Simulation summary

delta-MoN (P6₃mc), neutral Mo vacancy (site 1 of 2), N-rich environment, 32 atoms per supercell by DFT-LDA (remark: doubtful: it includes the strain energy of another functional's geometry) => formation energy 0.0 eV
La4InH (Cmmm) by a learned potential, on a structure that the potential relaxed and DFT didn't => volume by a learned potential, on a structure that it relaxed and DFT didn't 27.68 Å³ per atom, formation energy by a learned potential, on a structure that it relaxed and DFT didn't -0.344 eV per atom, energy above rivals by a learned potential, on a structure that it relaxed and DFT didn't 56 meV per atom
WSeBr4 (Cc) by r2SCAN+rVV10 => theoretical band gap 1.3 eV
RbTlCl2 (P4/mmm) by HSEsol => magnetic moment 0.0 μB/atom
GaN, ε_biax = -1.5% in the (0001) plane by DFT (PBEsol) => theoretical smallest direct gap 1.942 eV [experiment: unstrained GaN (wurtzite, P63mc): band gap 3.4 eV (at Γ)]
ThSiO4 (I41/amd) by r2SCAN meta-GGA => static dielectric constant 13
antifluorite Li₂S, at 5 gigapascals by PET-OMAD-S (machine-learned potential) (remark: without LO-TO splitting) => highest zone-center phonon 436 cm-1 [experiment: Li2S (Fm-3m) at ambient pressure: highest zone-centre phonon 373 cm⁻¹ (powder, Raman spectroscopy)]
CsTaB2O6 (Amm2) by DFT (PBEsol) => density 4.90 g/cm³
AlGe₃Si₆ (Imm2) by DFT (PBEsol) => rise of pressure for each kelvin at fixed volume and 300 K by PBEsol 0.58 MPa/K
O₆SrTa₂ (P3̄1m) by PBEsol, at 300 K with vibrations => volume at 300 K with vibrations by PBEsol 14.39 Å³ per atom [experiment: O6SrTa2 (Pnma): volume 13.12 Å³/atom (diffraction)]
CrHS₄W (P3m1) by r2SCAN+rVV10 => volume 16 Å³/atom
Ir₂Si₂Sr (I4/mmm) by r2SCAN meta-GGA => magnetic moment 0.0 μB/atom
Al₂BP₃ (I4̄m2), uniaxially strained by +1% along [100] by r2SCAN meta-GGA => electron effective mass 0.34 m_e
AlGaN₃Sc (I4mm) by DFT (PBEsol) => lowest optical phonon at the zone centre (negative if imaginary) 136.7 cm⁻¹
CdHgS₂ (P3m1) by DFT (PBE) => theoretical gap between filled and empty levels 0.182 eV
Ge₈Se₃Te₅ (Cm), +3% biaxial (001) strain at constant perpendicular cell length by r2SCAN meta-GGA => theoretical band gap 0.4 eV
SnCSi2O8 (C2), +3% biaxial strain in the (010) plane, other dimensions held by PBE+D3(BJ) (remark: doubtful) => hole mass (harmonic mean over directions) 3.499 m_e
CY₂ electride by r2SCAN meta-GGA => volume 23 Å³/atom [experiment: volume 22.71 Å³/atom (diffraction)]
Li3N (P6/mmm), start: r²SCAN by G0W0@r2SCAN => least direct gap by G0W0 from r2SCAN 2.51 eV, excess of the least direct gap over the band gap by G0W0 from r2SCAN 0.20 eV
AlGaHfMoO₈ (Cm), ε_biax = +2.4% in the (010) plane by DFT-LDA => theoretical band gap 1.7 eV
Cs₂NiTe₂ (Immm) by r2SCAN+rVV10 => theoretical least direct gap 1.10 eV
HgNa₂Se₂ (I4/mmm) by DFT (PBE) => formation energy -0.8 eV/atom
Cl₁₈ScTi₈ (P1) by r2SCAN+U+rVV10 => largest atomic moment 1.70 μB, magnetisation 0.00 T, lead of parallel spins over the best other order -32 meV per magnetic atom
CsLaS6 (P4/nbm), temperature: 300 by r2SCAN meta-GGA => lattice thermal conductivity in its best direction at 300 K by the Boltzmann equation in r2SCAN 0.86 W/(m K), lattice thermal conductivity in its worst direction at 300 K by the Boltzmann equation in r2SCAN 0.55 W/(m K), ratio of the best direction's lattice thermal conductivity to the worst's at 300 K by the Boltzmann equation in r2SCAN 1.58, mean lattice thermal conductivity with one isotope of each element at 300 K by the Boltzmann equation in r2SCAN 0.76 W/(m K), mean width of the phonons, as a share of their frequency, in r2SCAN at 300 K 3.7 %, share of the lattice thermal conductivity that is tunnelling between modes in r2SCAN at 300 K 18 %
F₃Li₄O₂ (C2/m) by r2SCAN meta-GGA => volume 9 Å³/atom
Mg₂O₄Si (Fd3̄m) by PET-OMAD-S+D3(BJ) (machine-learned potential) => mean lattice thermal conductivity at 300 K 37.23 W/(m K), mean lattice thermal conductivity at 300 K with a single isotope of each element 38.34 W/(m K) [experiment: Mg2O4Si (forsterite, Pnma): thermal conductivity 5.12 W/(m K) (average over directions)]
AgSn₃ (P6̄m2) by PET-OMat-S (machine-learned potential) => shear modulus (Hill average) 12.42 GPa, Young's modulus (Hill average) 34.47 GPa, elastic constant C11 71.32 GPa, elastic constant C12 48.08 GPa, elastic constant C13 37.83 GPa, elastic constant C33 72.19 GPa
InNNi₃ (Pm3̄m) by r2SCAN meta-GGA => plasma energy in r2SCAN 3.03 eV, resistivity at 300 K of a square wire 8 nm wide in r2SCAN 44.0 μΩ cm, phonon-limited resistivity at 77 K by Ziman's formula in r2SCAN 3.86 μΩ cm, rise of the phonon-limited resistivity with temperature at 300 K in r2SCAN 0.37 % per K, Drude lifetime of the electrons at 300 K in r2SCAN 21.0 fs, ratio of the highest to the lowest resistivity by direction in r2SCAN 1
Ag₂InLi₄ (P2/m) by r2SCAN+rVV10 => magnetic moment 0.0 μB/atom
GaIn₂S₄ (P3m1), nanosheet, 1L by PBE+D3(BJ) => cleavage energy 0.3 J/m2
Ag₃Cl₄K (Pm3̄m) by DFT (PBE) => hole mass (harmonic mean over directions) 0.870 m_e, shear modulus (Hill average) 9.66 GPa, Young's modulus (Hill average) 26.48 GPa, highest zone-centre vibration of the computed cell 261.5 cm⁻¹, Poisson's ratio (Hill average) 0.371, longitudinal speed of sound in a polycrystal 3.276 km/s
Cl₁₁Ge₄Li₃ (C2) by HSE06 hybrid DFT => theoretical band gap 3.2 eV